rhombohedral (NO2)BF4 (R3m) by optB86b-vdW → mean atomic volume 13 A^3/atom; vs lab value: (NO2)BF4 (P21/c): volume = 12.36 Å³/atom (100 K, diffraction)
triclinic Li2Co2(SO4)3 (P1) by r²SCAN+U → mean atomic volume 13 A^3/atom
rhombohedral Hf3TaC4 (R-3m) by r2SCAN → mean atomic volume 12 A^3/atom
orthorhombic NaBaPo3 (Cmcm) by r²SCAN+rVV10 → mean atomic volume 41 A^3/atom
chalcopyrite lithium indium telluride by r²SCAN+rVV10 → mean atomic volume 33 A^3/atom
zinc-blende ZnSe, uniaxial [001] strain of -1.6% by Stillinger-Weber (force field) → mean atomic volume 23 A^3/atom; vs lab value: unstrained ZnSe (F-43m): volume = 22.55 Å³/atom (diffraction)
KRuO4 (I41/a) by PBE → mean atomic volume 18 A^3/atom; vs lab value: volume = 17.03 Å³/atom (diffraction)
tetragonal SnGeSi4 (I-4m2), under biaxial strain of +4.5% in the (001) plane by GFN1-xTB (tight binding) → mean atomic volume 25 A^3/atom
rhombohedral Sc2H3Cl2 (R-3m) by r²SCAN+rVV10 → mean atomic volume 13 A^3/atom
hexagonal SrPtSb (P-6m2) by r²SCAN+rVV10 → mean atomic volume 27 A^3/atom
rhombohedral NaBiO3 (sodium bismuthate) (R3c), initial space group Cc by r2SCAN → mean atomic volume 13 A^3/atom; vs lab value: NaBiO3 (R-3): volume = 14.30 Å³/atom (diffraction)
chalcopyrite CuTlS2 (I-42d) by PET-OMAD-S (machine-learned potential) → mean atomic volume 22 A^3/atom; vs lab value: volume = 21.87 Å³/atom (diffraction)
CsCl-type zirconium cobalt by r2SCAN → mean atomic volume 17 A^3/atom; vs lab value: volume = 16.29 Å³/atom (diffraction)
YAl3O6 (C2/m) by PBE → mean atomic volume 12 A^3/atom
monoclinic NaLuS2 (sodium lutetium sulfide) (C2/m) by PBEsol → mean atomic volume 21 A^3/atom; vs lab value: NaLuS2 (R-3m): volume = 21.49 Å³/atom (293 K, diffraction)
monoclinic Co5O8H2 (P2/m) by r²SCAN+U → mean atomic volume 8 A^3/atom